Calculated properties

Within r²SCAN+rVV10, C16H13N3S [P-1] is found to have a calculated least direct gap of 2.43 eV.
Within r2SCAN, Pu2Ti2O7 [C2/m] is found to have a calculated least direct gap of 0.86 eV and a calculated band gap with spin-orbit coupling of 0.70 eV.
Within HSE06, RbTlGeS3 [C2/m] is found to have a calculated least direct gap of 2.96 eV, a calculated band gap with spin-orbit coupling of 2.52 eV and a calculated least direct gap with spin-orbit coupling of 2.92 eV.
Within HSE06, CsYS2 [R-3m] is found to have a calculated least direct gap of 3.69 eV.
Within HSE06, C32H20Cu2Mo4N4O17 [P-1] is found to have a calculated least direct gap of 3.32 eV.
Within r2SCAN, LiCuRhF6 [C2/c] is found to have a calculated least direct gap of 0.82 eV.
Within HSE06, LaAsS3 [Pna2_1] is found to have a calculated least direct gap of 1.84 eV and a calculated band gap with spin-orbit coupling of 1.78 eV.
Within r2SCAN, CuIn5S8 [P-42m] is found to have a calculated least direct gap of 0.75 eV. When CuIn5S8 (alloy, Fd-3m) is measured, the smallest direct gap is 1.62 eV (300 K, photoresponse edge of a surface barrier).
Within HSE06, NaTl2Cu2F6 [C2/m] is found to have a calculated least direct gap of 0.51 eV.
K2PbThTe4 [P2/m] was studied in HSE06, where its calculated least direct gap equals 1.97 eV, its calculated band gap with spin-orbit coupling equals 1.61 eV and its calculated least direct gap with spin-orbit coupling equals 1.82 eV.
MnTiO4 [P2_1/c] was studied in HSE06, where its calculated least direct gap equals 2.39 eV.
Y2O2(O2) [C2/m] was studied in HSE06, where its calculated least direct gap equals 5.91 eV.